Values from experiment

According to lab measurements, Rb2SiF6 (Fm-3m, Z = 4, single crystal, 100 K, single-crystal X-ray diffraction) has a conventional cell volume of 591 Å³.